First-principles data

| crystal | symmetry | system | functional | remark | result | measured |
|---|---|---|---|---|---|---|
| Co3NiAlGe3 | R3 | - | r²SCAN | - | perceptual lightness L* 75; a* value 2; b* 9; C* 9 | - |
| β-cristobalite silicon(IV) oxide | I-42d | +3% (110) biaxial strain | Tersoff (force field) | - | lowest ω_opt(Γ) (< 0 if imaginary) 138.6 1/cm | - |
| HfZr2Cl6 | Cm | - | G₀W₀@r2SCAN (with r2SCAN's spin-orbit coupling added) | - | theoretical spin-orbit-corrected G0W0 minimum direct gap 1.81 eV; theoretical difference between the direct and fundamental band gaps (G0W0+SOC) 0.33 eV | - |
| V2Pt3 | Immm | -1.5% (100) biaxial strain | MEAM (force field) | - | cell volume per atom 13.9 Å^3/atom | - |
| CuScSb2S5 | Cmc21 | - | r2SCAN with spin–orbit coupling | The undoped crystal's own electrons and holes change the coefficient by 10 μV/K or more up to 10¹⁸ per cm³ at 900 K, and the second set's often at heavier doping and lower temperature too. Those values hang on the gap, and on giving electrons and holes the same relaxation time. r2SCAN usually makes a gap too narrow. HSE06 gives these bands a gap of 1.53 eV | Seebeck coefficient S of the undoped material at 600 K -429 μV/K; Seebeck coefficient S of the undoped material at 900 K -332 μV/K | - |
| SrGaO | R-3m | - | r²SCAN | - | ΔHf -1.93 eV per atom | - |
| MgB2S4O16 | C2/c | - | r²SCAN | - | conduction-band density-of-states effective mass 0.63 mₑ; effective density of states in the conduction band at 300 K 1.3e+19 cm⁻³; energy separation between the two lowest conduction bands 0.56 eV; effective mass of holes 31 mₑ; m*_DOS,h 20 mₑ; 300 K effective density of valence-band states NV 2.2e+21 cm⁻³ | - |
| Na4Cu2TiGeO8 | P-1 | - | r2SCAN+U, with HSE06's ε∞ | - | highest phonon frequency at Γ with the non-analytical term correction 673 1/cm; Δn(0) 1.88 | - |
| Y6C2NO3 | C2/m | at 6 GPa | GGA-PBEsol | - | electronic density of states near the Fermi level (within about 0.4 eV) 0.130 states/eV per atom | - |
| Ar(110) deposited on MgF2(110) | - | - | r2SCAN+rVV10 with HSE06 band edges | - | valence band lineup (Ar measured from MgF2) 0.389 eV; conduction band lineup (Ar measured from MgF2) 1.17 eV | - |
| K2CaCu3F12 | C2/m | - | r²SCAN | - | net magnetization 0.064 T; spin polarization at the Fermi level 48 % | - |
| Sr2MgPt2 | Immm | - | r²SCAN | - | absolute value of eQV_zz/h at the magnesium nucleus 13.4 MHz; highest NQR transition frequency for Mg 3.67 MHz | - |
| Nb5Al2Sb | I4/mcm | - | r²SCAN | - | unscreened plasma energy of the conduction electrons 2.57 eV; lowest plasmon energy 19.02 eV; total solar absorptance of an opaque surface 44 %; visible light transmittance of a 10 nm film 22 %; width of the photon-energy range with hyperbolic dispersion 0.00 eV; mean imaginary part of the interband dielectric function from 800 to 2500 nm 41 | - |
| CrVO4-type TiPO4 | Cmcm | - | r2SCAN+U | - | hull distance 0.0 meV per atom; density 3.50 g cm⁻³ | - |
| MgHg4STe4 | I-4m2 | (001) biaxial strain, ε∥ = +1.5%, ε⊥ = 0 | MACE-MPA-0 (machine-learned potential) | - | lowest ω_opt(Γ) (< 0 if imaginary) 21.42 1/cm | - |
| KAu2SbS4 | I222 | 121Sb Mössbauer spectrum | r2SCAN+rVV10 | - | isomer shift (IS) at the Sb site relative to InSb 1.29 mm/s; quadrupole coupling eQV_zz at the Sb site -0.48 mm/s; zz component of the Sb electric-field-gradient tensor in its principal axis system 1.10 ×10²¹ V/m²; EFG asymmetry (Sb) 0.85 | - |
| ScAsTe | Pnma | - | HSE06 | - | net magnetic moment μ 0.00 μB per atom | - |
| C13H16Ru | P212121 | pressurized to 8 GPa | HSE06+D3 | - | theoretical energy band gap 4.18 eV | - |
| MgZn2Te3 | Cc | - | r2SCAN+rVV10 with HSE06 band edges | - | p-type Fermi-level pinning energy relative to the valence band maximum -0.20 eV; n-type doping limit (E_CBM − EF) 0.48 eV | - |
| Pd14CuAu | Amm2 | - | r²SCAN | - | local magnetic moment on Au 0.05 Bohr magnetons | - |
| GdSbSiO6 | P312 | temperature: 300 | Boltzmann equation in r2SCAN | without scattering by spins | orientationally averaged κ_lat at 300 K from r2SCAN 10.7 W/m-K; worst-direction phonon thermal conductivity kph at 300 K (Boltzmann transport, r2SCAN) 9.23 W/m-K; ratio of maximum to minimum directional lattice thermal conductivity at 300 K from the Boltzmann transport equation with the r2SCAN functional 1.24 | - |
| BaO (baria) | P63/mmc | pressurized to 2 GPa | r²SCAN | without LO-TO splitting | highest optical phonon frequency at Γ 269 1/cm | BaO (Fm-3m) at ambient pressure: highest zone-centre phonon = 146 cm⁻¹ (infrared TO mode) |
| Sc3NiRu2 | Cmmm | - | r²SCAN | - | plasma frequency ωp 5.17 eV; rms band velocity at the Fermi level 6.10 ×10⁵ m/s; bulk resistivity × electron mean free path 11.9 ×10⁻¹⁶ Ω m²; minimum plasma frequency 4.75 eV; maximum plasma energy ħω_p 5.45 eV; resistivity scaling figure of merit ρλ for the best axis 10.8 ×10⁻¹⁶ Ω m² | - |
| SrLa3Te4 | Cmmm | - | Eliashberg theory (on r2SCAN's linear response, with PBEsol's spin-orbit correction) | - | electronic heat capacity coefficient calculated with r2SCAN, after any correction for spin-orbit interaction 14.69 mJ/(mol K²); anisotropic Migdal–Eliashberg critical temperature Tc (r²SCAN, SOC-corrected where applicable) 0.1 K; λ 0.38; isotropic Eliashberg Tc 0.1 K; intrinsic London penetration depth from r²SCAN, with any correction for spin-orbit coupling 62 nm; coherence length ξ of the defect-free superconductor from r2SCAN, with any correction for spin-orbit interaction 4981 nm | - |
| Ca3NF3 | Pm-3m | at 300 K | r²SCAN | - | upper cut-off frequency enclosing 50% of the integrated spectral thermal conductivity κ(ω) 88 1/cm; upper cut-off frequency enclosing 90% of the integrated spectral thermal conductivity κ(ω) 211 1/cm | - |
| MnCo | Pm-3m | - | r²SCAN | - | spin polarization at the Fermi level 85 % | - |
| Cu3AuF8 | P-1 | - | r²SCAN | - | elastic stiffness constant C24 -4.3 GPa; elastic stiffness constant C25 -7.6 GPa; elastic stiffness constant C26 -6.3 GPa; elastic stiffness constant C34 -1.5 GPa; elastic stiffness constant C35 -5.5 GPa; elastic stiffness constant C36 -0.8 GPa | - |
| Ti2ZrPd4Ge2Si2 | Immm | - | PET-OMat-S (machine-learned potential) | - | bulk modulus K 154 GPa | - |
| Tm4O4(BO3)Cl | P21/c | antisite chlorine on the oxygen sublattice (ClO), atomic position 4e: 0.18, 0.12, 0.28 | r2SCAN with HSE06 band edges | 4f levels left out | transition level ε(+/0) measured from the VBM 5.58 eV; transition level ε(+/0) measured down from the CBM 0.95 eV; transition level ε(0/-) measured from the VBM 5.74 eV; transition level ε(0/-) measured down from the CBM 0.79 eV | - |
| Nd2O2Se (neodymium oxyselenide) | P-3m1 | calculated at 300 K | r²SCAN | - | lattice thermal conductivity κL of an individual 100 nm crystallite along the a axis 9.2 W/m-K; b-axis lattice thermal conductivity of a single 100 nm grain 9.2 W/m-K; κL along c in a single 100 nm grain 5.8 W/m-K | - |
| TiPt8 | I4/mmm | - | r²SCAN | - | zz component of the Ti electric-field-gradient tensor in its principal axis system -0.47 ×10²¹ V/m²; EFG asymmetry (Ti) 0.00; absolute value of eQV_zz/h at the titanium nucleus 2.78 MHz; highest NQR transition frequency for Ti 0.596 MHz | - |
| ordered InTe0.5S0.5 | Pmn21 | under uniaxial strain of +1% in the [001] direction | B3LYP | - | theoretical energy band gap 2.02 eV | - |